DFT results

AlInCu2S2Se2 in P1, #1, at 6 GPa by PET-OMAD-S+D3(BJ) (machine-learned potential) → volume 19.0 Å³/atom
Cu2PO4F in C2/c, #15 by r2SCAN meta-GGA → volume 10.8 Å³/atom [experiment: volume = 10.70 Å³/atom (diffraction)]
ferroelectric lithium metatantalate, -1.6% biaxial strain in the (10-10) plane by r2SCAN meta-GGA → volume 10.3 Å³/atom [experiment: unstrained LiTaO3 (R3c): volume = 10.57 Å³/atom (293 K, diffraction)]
Ag4MnGe2S7 in Cc by r2SCAN meta-GGA → volume 22.1 Å³/atom
CoAlCu10 in P-62m, #189 by MACE-MPA-0 (machine-learned potential) → volume 12.1 Å³/atom
Sr2BaF7 in C2/m, #12 by r2SCAN meta-GGA → volume 17.7 Å³/atom
Pu in Fddd by MACE-MPA-0 (machine-learned potential) → volume 17.7 Å³/atom [experiment: Pu (P21/m): volume = 20.03 Å³/atom (diffraction)]
CaTiO3 in R-3 by r2SCAN meta-GGA → volume 12.1 Å³/atom [experiment: CaTiO3 (Pnma): volume = 11.17 Å³/atom (diffraction)]
FeTi5N6 in C2/m by r2SCAN meta-GGA → volume 9.5 Å³/atom
Sr5PbO6 in C2/m by r2SCAN meta-GGA → volume 17.2 Å³/atom
CaGeO3 perovskite in Pnma, -2.25% biaxial strain in the (100) plane by PET-MAD-S 1.6 (machine-learned potential) → volume 10.1 Å³/atom [experiment: unstrained CaGeO3 (Pnma): volume = 10.32 Å³/atom (diffraction)]
Pd2SrSiAs in I4mm, #107 by SevenNet-0 (machine-learned potential) → volume 19.5 Å³/atom